Calculated properties

compound & symmetry & system & method & remark & result & experiment \\
\hline
ordered Sc2Te0.5Se0.5 & P21/m, monoclinic & - & r²SCAN & - & logarithmic derivative of the magnetic moment with respect to volume 1.34; bulk modulus 69.7 GPa & - \\
Cu6IrO8Cl & Fm-3m & - & r²SCAN & - & Cu spin moment magnitude (with SOC) 0.56 μ_B & - \\
Ti5Ge3C & P63/mcm, hexagonal & - & r²SCAN & - & room-temperature resistivity 75.0 micro-ohm cm & - \\
film of Yb on O-terminated diamond(100) & - & - & r²SCAN with HSE06 band edges & this method failed its lab check & φBn 4.62 eV; φBp 0.67 eV & - \\
Ga4Ir5V & P4/mmm, tetragonal & - & r²SCAN & - & V spin moment magnitude (with SOC) 0.90 μ_B & - \\
ZnSe(100)/CaS(100) & - & - & r²SCAN+rVV10 with HSE06 band edges & - & valence-band offset (film minus the substrate) 0.88 eV; conduction-band offset (film minus the substrate) -0.17 eV & - \\
calcium metasilicate & P21/m, monoclinic & - & HSE & - & computed minimum direct band gap 6.38 eV; computed fundamental gap including spin–orbit effects 6.26 eV & - \\
CuRh4Ca2As3 & P-4m2, tetragonal & - & r²SCAN & - & average net Bader charge per Ca atom 1.43 e; average net Bader charge per Rh atom -0.52 e; average net Bader charge per Cu atom 0.06 e; average net Bader charge per As atom -0.28 e & - \\
Ibam SiSe2(100) on Cmc21 Mg2PN3(100) & - & - & r²SCAN+rVV10 with HSE06 band edges & - & valence-band offset (film minus the substrate) -1.82 eV; conduction-band offset (film minus the substrate) -4.31 eV & - \\
Al2Cu3NiZr2 & P3m1, trigonal & - & r²SCAN & - & CIELAB lightness L* 76; CIELAB a* (+ red, − green) -2; b* value -1; colour coordinate C* (CIELAB) 2 & - \\
Sn8PtPd5 & P2/m, monoclinic & - & MACE-MPA-0 (machine-learned potential) & - & incompressibility 84 GPa & - \\
EuScSi2O7 & C2 & - & r²SCAN & - & number of electrons in occupied 3p states per Si atom 0.9; centroid of the occupied Si 3p PDOS (E_VBM = 0) -4.31 eV; number of electrons in occupied 2p states per O atom 5.1; centroid of the occupied O 2p PDOS (E_VBM = 0) -2.65 eV & - \\
Pt6Sr2SiAs & R-3m, rhombohedral & - & r²SCAN & - & imaginary part of the interband dielectric function at 3 eV 12; imaginary part of the interband dielectric function at 5 eV 4.9 & - \\
amorphous Si0.72La0.28O1.307N0.369 & - & - & HSE & a learned potential made the glass & computed bandgap with tail states 4.731 eV & - \\
BaNiAs & P213 & - & r²SCAN & - & ΔHf -0.85 eV atom⁻¹ & - \\
In4N2PAs & P3m1, trigonal & - & rev-vdW-DF2 & doubtful: it includes the strain energy of another functional's geometry & ΔHf 0.09 eV atom⁻¹ & - \\
gallium nitride & - & In_Ga-V_Ga pair & HSE & In_Ga–v_Ga(+1) can rearrange into a lower defect; In_Ga–v_Ga can rearrange into a lower defect; another spin is within 0.1 eV & total spin moment for q = +1 0 μ_B & - \\
ZnK6O4 & P63mc, hexagonal & - & r²SCAN & - & hole effective mass along the c axis 17 m_0 & - \\
IrNdH6 & R-3m, rhombohedral & - & r²SCAN & - & EFG Vzz (H) 1.22 ×10²¹ V/m²; electric field gradient asymmetry η at the hydrogen nucleus 0.27; unsigned quadrupole coupling constant (QCC) of H 0.085 MHz; highest NQR transition frequency for H 0.069 MHz & - \\
Ag2Cu3Ni & P-3m1, trigonal & +2% axial strain along [0001] at fixed cross-section & HSE & - & lowest zone-center optical phonon frequency (negative if imaginary) 40.43 cm-1 & - \\
ordered Sr0.5Ca0.5SnO3 & Pmn21, orthorhombic & neutral V_Sn defect, at the Sn-rich extreme & r²SCAN & - & net moment change 0.0 μ_B & - \\
SnRhTh & P-62m, hexagonal & - & PBEsol+SOC & - & plasma energy ħω_p 2.1 eV; vF,rms 0.39 ×10⁶ m/s; electron–phonon coupling-weighted log-average phonon energy ħω_log 10 meV; coupling-weighted RMS phonon energy 12 meV; EPC constant λ × second moment of the phonon energy ⟨ω²⟩ 22 meV²; λ-weighted median phonon energy 10 meV & - \\
CdSe & Fm-3m & at 2 GPa & r²SCAN & - & volume 22.4 Å^3/atom & CdSe (P63mc) at ambient pressure: volume 28.05 Å³/atom (diffraction) \\
MgCa4Sr3 & P4/mmm, tetragonal & - & r²SCAN & - & 450 nm reflectance 59 %; 550 nm reflectance 75 %; 633 nm reflectance 77 %; 650 nm reflectance 77 % & - \\